Simulation summary

Calculations on C3HClS3 [P21/c, No. 14] with r²SCAN+rVV10 yield a Pugh's ratio B/G of 2.30, a longitudinal wave speed cL of 3.10 km s⁻¹, a vt of 1.63 km s⁻¹, a Debye velocity of 1.82 km s⁻¹, a Debye temperature TD of 208 K and a theoretical minimum κL of 0.52 W/mK.
Calculations on CsHgScBr6 [P312, No. 149] with HSE06 yield a calculated minimum direct energy gap of 3.27 eV, a calculated fundamental gap including spin–orbit effects of 3.18 eV and a calculated Eg^dir (with SOC) of 3.18 eV.
Calculations on Ti3Ni4As4 [Pm, No. 6] with r²SCAN yield an average volume of titanium atoms by Bader partitioning of 10.1 Å^3, an average volume of nickel atoms by Bader partitioning of 12.5 Å^3 and an average volume of arsenic atoms by Bader partitioning of 19.7 Å^3.
Calculations on Ti segregated at the SiO2/Si(001) interface on the Si site, abrupt interface model (impurity sheet density 1.69×10¹⁴ cm⁻²) with r²SCAN (remark: another sort of site lies lower; an idealized interface; this method failed its lab check) yield a segregation energy from bulk Si of -2.79 eV and an upward shift of the SiO2 band edges relative to silicon caused by the dopant of 0.00 eV.
Calculations on LaRh2B2C [I4/mmm, No. 139] with r²SCAN yield a mean atomic volume of 13 Å³ per atom.
With r²SCAN with spin–orbit coupling, we obtain for HfFeCo2 [R-3m] an orbital contribution to the Co magnetic moment with spins oriented along the c axis of 0.093 μ_B and an orbital moment per Co atom (M ∥ a) of 0.090 μ_B.
Calculations on CaLa3Ir2 [Ibam, No. 72] with r²SCAN yield a resistivity–mean free path product along the worst axis of 38.9 ×10⁻¹⁶ Ω m².
Calculations on interstitial Hf in CaHfS3 [Pnma] with HSE06 (remark: further charges may be stable) yield a (4+/3+) transition level above the valence band of 1.64 eV, a (4+/3+) transition level below the conduction band of 0.70 eV, a (3+/2+) triple donor level above the valence band of 1.86 eV, a (3+/2+) triple donor level below the conduction band of 0.48 eV, a (2+/1+) double donor level above the valence band of 2.15 eV and a (2+/1+) double donor level below the conduction band of 0.19 eV.
With HSE06, we obtain for Hf3SiO8 [P-43m] a calculated minimum direct energy gap of 6.10 eV and a calculated fundamental gap including spin–orbit effects of 6.06 eV.
With r²SCAN, we obtain for strontium metavanadate (SrV2O6) [C222, No. 21] (remark: signs depend on the cell's orientation) a second harmonic generation (SHG) coefficient d14 of 0.83 pm/V.
Calculations on Pd7Se2 [P21/c, No. 14] (evaluated at temperature T = 300 K) with r²SCAN yield an ω at 50% κph accumulation of 38 cm⁻¹ and an ω at 90% κph accumulation of 110 cm⁻¹.
Calculations on TiPt2Al2 [Pmmn, No. 59] with r²SCAN yield an optical absorption per unit volume of a small spherical particle in water between 400 and 700 nm of 15 μm²/μm³ and an optical absorption per unit volume of a small spherical particle in water between 700 and 1350 nm of 5.8 μm²/μm³.
Calculations on W4SO7 [R3] with revTPSS yield a 589 nm reflectivity of 55.02 %, a real refractive index (589 nm) of 1.930, an optical constant k at λ = 589 nm of 2.929, a real refractive index (193 nm) of 2.056 and an optical constant k at λ = 193 nm of 1.457.
Calculations on Fd-3m HfMo2(111) deposited on C2/m Nb2Se(100) with r²SCAN+rVV10 yield a work of separation W_sep of 3.00 J/m2, a shortest nearest-neighbor distance across the interface of 2.58 angstrom and a contact potential difference V_CPD of 0.820 eV.
Calculations on ordered Mg0.8Cd0.2S (001) [I-4m2, No. 119] (outermost layer half a plane of Cd, subsurface S) with r²SCAN yield a γ_surf of 0.7 J/m2.
With r²SCAN+rVV10, we obtain for PbSiO3 [P2/c] a mean atomic volume of 15 Å³ per atom. Measurements on it find a volume of 14.79 Å³/atom (diffraction).